Computed values

BaTaNO<sub>2</sub> (P4mm, no. 99) | HSE06 hybrid DFT | calculated VBM–CBM gap 2.61 eV [experimental value: BaTaNO2 (cubic perovskite, Pm-3m): band gap 1.8 eV (powder, diffuse reflectance)]
Na2Sr3US6 (C2/m) | r2SCAN+rVV10 | E_above_hull 31 meV atom⁻¹ | crystal binding energy relative to isolated atoms 4.77 eV per atom | volumetric mass density 4.10 g/cm^3 | spin-orbit-corrected formation energy per atom -2.062 eV per atom
NpPd<sub>2</sub>Au<sub>3</sub> intermetallic (Imm2, no. 44) | r2SCAN meta-GGA | Np-6d N(E<sub>F</sub>) per eV per Np atom 0.19 | Np-5f N(E<sub>F</sub>) per eV per Np atom 0.17 | Pd-4d N(E<sub>F</sub>) per eV per Pd atom 0.11 | Au-5d N(E<sub>F</sub>) per eV per Au atom 0.037
yttrium zinc indium telluride (YZnInTe<sub>3</sub>) (P2<sub>1</sub>/m, no. 11) | r2SCAN+rVV10 | electric field gradient V<sub>zz</sub> at In 2.34 ×10²¹ V/m² | EFG asymmetry parameter η at the In site 0.15 | unsigned quadrupole coupling constant (QCC) of In 43.7 MHz | max. NQR freq. (In) 7.27 MHz
chromium cobalt indium carbide (CrCo<sub>2</sub>InC) (P4/mmm, no. 123) | r2SCAN + SOC | Co orbital moment for magnetization along the c axis 0.027 Bohr magnetons | C orbital moment for magnetization along the c axis -0.003 Bohr magnetons | orbital moment of Co for a-axis magnetisation 0.051 Bohr magnetons | orbital moment of C for a-axis magnetisation 0.001 Bohr magnetons
YGe3N5 (C2) | r2SCAN meta-GGA | magnetization M 0.00 μ_B/atom
C<sub>6</sub>H<sub>5</sub>Cu<sub>2</sub>N<sub>5</sub> (P2<sub>1</sub>/c, no. 14) | HSE06 hybrid DFT | calculated VBM–CBM gap 3.00 eV
Mg<sub>4</sub>Te<sub>3</sub>S (Pmm2, no. 25) | r2SCAN+rVV10 | shear modulus μ 15 GPa | E-modulus 40 GPa
Nd10S19 (P42/n), interstitial H, in the growth that favours it most | r2SCAN with HSE06 band edges (remark: further charges may be stable) | formation energy in the +1 charge state with the Fermi level at the valence band maximum 0.53 eV | formation energy in the -1 charge state with the Fermi level at the valence band maximum 2.79 eV
C<sub>10</sub>H<sub>12</sub>I<sub>8</sub>N<sub>2</sub>Te (C2/c, no. 15) | r2SCAN+rVV10 | calculated direct band gap with SOC 1.07 eV
CdSn<sub>4</sub>(PO<sub>4</sub>)<sub>6</sub> (R-3, no. 148) | r2SCAN meta-GGA | electric field gradient V<sub>zz</sub> at Cd -9.41 ×10²¹ V/m² | EFG asymmetry parameter η at the Cd site 0.00 | electric field gradient V<sub>zz</sub> at P -1.33 ×10²¹ V/m² | EFG asymmetry parameter η at the P site 0.88
Nb<sub>3</sub>SBr<sub>7</sub> (P3m1, no. 156) | HSE06 with spin-orbit coupling | difference between the direct and fundamental band gaps (HSE06+SOC) 0.00 eV | HSE06 band gap reduction due to spin-orbit coupling 0.00 eV
ScPd9Bi2 (P4/mmm) | r2SCAN meta-GGA | mean imaginary dielectric constant ε₂ due to interband transitions at wavelengths of 800 to 2500 nm 42
barium manganese iron oxide (BaMn<sub>2</sub>Fe<sub>4</sub>O<sub>11</sub>) (Cc, no. 9) | r2SCAN+U | net magnetization 0.36 T
vanadium phosphide (VP<sub>2</sub>) (C2/m, no. 12) | r2SCAN meta-GGA | (ρλ)_max (worst transport axis) 132 ×10⁻¹⁶ Ω m²
rubidium lithium lanthanum bromide (Rb<sub>2</sub>LiLaBr<sub>6</sub>) (P2<sub>1</sub>/c, no. 14) | r2SCAN+rVV10 | effective hole mass along the ab-plane normal 3.4 m_e | effective hole mass parallel to b 5.7 m_e | effective mass of holes in the a direction 5.7 m_e
Mn3CoB4 (Imm2) | r2SCAN meta-GGA | shear modulus μ 181 GPa | E-modulus 438 GPa
silver mercury iodide (Ag<sub>2</sub>HgI<sub>4</sub>) (I-4, no. 82) | r2SCAN+rVV10 | formation energy -0.29 eV per atom
sodium gallium oxide (NaGaO<sub>2</sub>) (Pna2<sub>1</sub>, no. 33), (100) facet | r2SCAN meta-GGA | surface energy 1.10 J m-2
Ge<sub>3</sub>Si<sub>2</sub> (R-3m, no. 166) | HSE06 hybrid DFT | atomic volume 21.7 Å³/atom
Cd<sub>3</sub>Hg<sub>2</sub>S<sub>2</sub>Te<sub>3</sub> (Imm2, no. 44) | DFT (PBEsol) | formation energy -0.34 eV per atom
Hf5S8 (R-3m) | r2SCAN meta-GGA (remark: metallic, and in good metals electrons carry most of the heat) | B/G ratio 1.55 | v<sub>l</sub> 4.62 km/s | shear-wave speed c<sub>s</sub> 2.72 km/s | Debye sound velocity v<sub>D</sub> 3.02 km/s | Debye temperature θ<sub>D</sub> 329 K | κ<sub>L</sub>,min 0.75 W/mK
lanthanum beryllium germanide (LaBeGe<sub>2</sub>) (Cmcm, no. 63) | r2SCAN meta-GGA | 4p-projected electron count per Ge site in the occupied bands 2.6 | occupied Ge 4p band center relative to the Fermi level -3.30 eV
beryllium manganese telluride (BeMn<sub>3</sub>Te<sub>4</sub>) (P-4m2, no. 115) | DFT (PBEsol) (remark: doubtful) | harmonic average of the effective mass of holes over crystal directions 0.694 m_e